{"formula": "Zn3SbBr3", "sg": "Pm", "xc": "r2SCAN+rVV10", "calculated energy gap [eV]": 1.1}
{"formula": "C17H12Cl2FeO", "sg": "P-1", "xc": "HSE", "calculated minimum direct band gap [eV]": 3.31, "calculated band gap with SOC [eV]": 3.28}
{"formula": "NbV6Mo2", "sg": "C2/m", "xc": "r²SCAN", "first-neighbor distance r(V–Mo) [angstrom]": 2.57, "shortest V–V distance [angstrom]": 2.59, "first-neighbor distance r(Nb–V) [angstrom]": 2.69}
{"formula": "Sc2NiAg", "sg": "P4/mmm", "xc": "BEEF-vdW", "calculated energy gap [eV]": 0.0}
{"formula": "MnRu6Ga5", "sg": "Cmmm", "case": "99Ru Mössbauer spectroscopy", "xc": "r²SCAN", "site-averaged isomer shift δ_IS (rel. to Ru metal) [mm/s]": -0.51}
{"formula": "Ag4S3O3", "sg": "P1", "case": "under biaxial strain of +2% in the (100) plane", "xc": "evGW0@r2SCAN", "remark": "doubtful", "calculated energy gap [eV]": 0.5}
{"formula": "PdAuCu2In8", "sg": "I4/mmm", "xc": "HSE", "density of states within about 0.4 eV of the Fermi energy [states/eV per atom]": 0.323}
{"formula": "TlPb2CeBr8", "sg": "P2/m", "xc": "r2SCAN+U", "energy above the convex hull [meV/atom]": 47, "mass density [g/cc]": 5.02}
{"formula": "NpO2Br2", "sg": "I4/mmm", "xc": "r2SCAN+rVV10 shifted to the HSE06 gap", "calculated offset of the absorption onset above the band gap [eV]": 0.37, "direct optical absorption onset E_onset at 10 μm⁻¹ [eV]": 2.36, "α_direct at λ = 589 nm [per μm]": 0.059, "limiting efficiency of a 0.5-micrometre-thick solar cell based on the direct absorption spectrum [%]": 14.6}
{"formula": "R-3m PdCoO2(0001) on Pnma SrCO3(100)", "xc": "r2SCAN+rVV10 with HSE06 band edges", "remark": "this method failed a lab check: a barrier's change between two metals on one substrate", "E_c − E_F at the interface [eV]": 2.75, "E_F − E_v at the interface [eV]": 3.65}
{"formula": "ordered ScSb0.75As0.25", "sg": "Cmmm", "xc": "r²SCAN", "incompressibility [GPa]": 75}
{"formula": "Zn2Ni3SbO8", "sg": "R-3m", "xc": "r²SCAN", "formation energy from the elements [eV/atom]": -1.4}
{"formula": "Au2Ga", "sg": "Pnma", "xc": "PET-OMat-S (machine-learned potential)", "remark": "doubtful: the cells may differ in a second way, such as a distortion that only some of them made, so their differences needn't come from the stated change", "volume [Å³/atom]": 18, "expt.": "Au2Ga (Cmc21): volume 16.81 Å³/atom (diffraction)"}
{"formula": "W6RuCo", "sg": "Pm-3", "xc": "HISS", "volume [Å³/atom]": 15}
{"formula": "LaRh", "sg": "Cmcm", "xc": "MS2", "a-axis lattice constant [angstrom]": 3.945, "lattice parameter b [angstrom]": 11.225, "c-axis lattice parameter [angstrom]": 4.146}
{"formula": "ordered Mg0.5Zn0.5SiP2", "sg": "I-4", "xc": "G₀W₀@r2SCAN, with spin-orbit coupling where it matters, averaged at 300 K, over all directions", "G0W0 avg. electron mass m* [m_0]": 0.381}
{"formula": "amorphous Zr36Hf26Nb23Sr15 oxide", "xc": "r2SCAN+rVV10", "remark": "a learned potential made the glass", "Cahill-Pohl minimum thermal conductivity at room temperature [W/m-K]": 0.91, "high-T Cahill-Watson-Pohl minimum thermal conductivity [W/m-K]": 1.0, "v_L [km/s]": 5.03, "transverse sound speed c_T [km/s]": 2.63}
{"formula": "Cs2Li2PaSe4", "sg": "C2/m", "xc": "r2SCAN+rVV10", "stiffness matrix element C11 [GPa]": 61.1, "stiffness matrix element C12 [GPa]": 14.8, "stiffness matrix element C13 [GPa]": 20.6, "stiffness matrix element C22 [GPa]": 63.7, "stiffness matrix element C23 [GPa]": 19.6, "stiffness matrix element C33 [GPa]": 49.1}
{"formula": "ScZrSi", "sg": "P4/nmm", "xc": "r²SCAN", "C_abs/V of a small sphere in water (400–700 nm) [μm²/μm³]": 15, "C_abs/V of a small sphere in water (700–1350 nm) [μm²/μm³]": 5.7}
{"formula": "CoCuGa2", "sg": "P4/mmm", "xc": "r²SCAN", "3d-projected local density of states at the Fermi level per eV per cobalt atom": 0.34, "3d-projected local density of states at the Fermi level per eV per copper atom": 0.083, "4s-projected local density of states at the Fermi level per eV per gallium atom": 0.052, "4p-projected local density of states at the Fermi level per eV per gallium atom": 0.16}
{"formula": "CuCrTaO6", "sg": "P4_2nm", "xc": "r2SCAN+U", "electron effective mass m* [m_0]": 0.73}
{"formula": "CsHgBr3", "sg": "Pm-3m", "xc": "r2SCAN+rVV10", "principal EFG component V_zz at the Cs site [×10²¹ V/m²]": 0.00, "principal EFG component V_zz at the Hg site [×10²¹ V/m²]": 0.00, "principal EFG component V_zz at the Br site [×10²¹ V/m²]": 37.4, "η_Q(Br)": 0.00, "magnitude of the Br quadrupole coupling constant [MHz]": 279, "highest pure quadrupole resonance frequency of bromine [MHz]": 140}
{"formula": "In2HfF11", "sg": "Ibam", "xc": "r²SCAN", "remark": "has imaginary modes", "most imaginary phonon frequency [cm-1]": -50, "maximum phonon frequency [cm-1]": 638}
{"formula": "TaNb8", "sg": "I4/mmm", "case": "(310) facet", "xc": "r²SCAN", "surface energy per unit area [J/m2]": 2.5}
{"formula": "Ca3PN (110) (Pm-3m)/lanthanum lutetium oxide (100) (Pnma)", "xc": "r2SCAN+rVV10 with HSE06 band edges", "valence-band edge of the film above that of the substrate [eV]": 3.52, "conduction-band edge of the film above that of the substrate [eV]": -1.42}
{"formula": "AlSiP", "sg": "P3m1", "case": "n-type carriers", "xc": "HSE06+SOC", "max. power factor/τ (Seebeck magnitude ≥ 100 μV/K, T = 600 K) [×10¹⁰ W/(m K² s)]": 34}
{"formula": "AgAlTeSe", "sg": "I212121", "xc": "r2SCAN and r2SCAN+rVV10", "highest LO frequency of the IR-active modes [cm-1]": 368}
{"formula": "Ba4Ru3O10", "sg": "I4/mmm", "xc": "r²SCAN", "remark": "metallic, and in good metals electrons carry most of the heat", "K/μ": 1.91, "longitudinal speed of sound [km/s]": 5.89, "transverse speed of sound [km/s]": 3.27, "mean sound velocity v_m [km/s]": 3.64, "Θ_D [K]": 451, "glass limit of κ_lat [W/m-K]": 1.2, "expt.": "Ba4Ru3O10 (Cmce): Debye temperature 317 K (polycrystal, calorimetric, heat capacity)"}
{"formula": "MnRhCuZn", "sg": "I-4m2", "xc": "r²SCAN", "g(E_F) [per eV per atom]": 0.18}
{"formula": "MoTeS", "sg": "R3m", "xc": "r2SCAN+rVV10 and r2SCAN", "remark": "signs depend on the cell's orientation", "piezo constant e15 [C m⁻²]": -0.08, "piezo constant e22 [C m⁻²]": -0.61, "piezo constant e31 [C m⁻²]": -0.09, "piezo constant e33 [C m⁻²]": -0.55}
{"formula": "Mg2CdO3", "sg": "Cc", "case": "hole transport", "xc": "r2SCAN+SOC", "Seebeck coefficient S at room temperature and doping concentration 1e+18 cm⁻³ [uV/K]": 736, "Seebeck coefficient S at room temperature and doping concentration 1e+19 cm⁻³ [uV/K]": 538, "Seebeck coefficient S at room temperature and doping concentration 1e+20 cm⁻³ [uV/K]": 341, "Seebeck coefficient S at room temperature and doping concentration 1e+21 cm⁻³ [uV/K]": 154}
{"formula": "CsRbGeBr4", "sg": "I4mm", "xc": "HSEsol", "calculated energy gap [eV]": 1.7}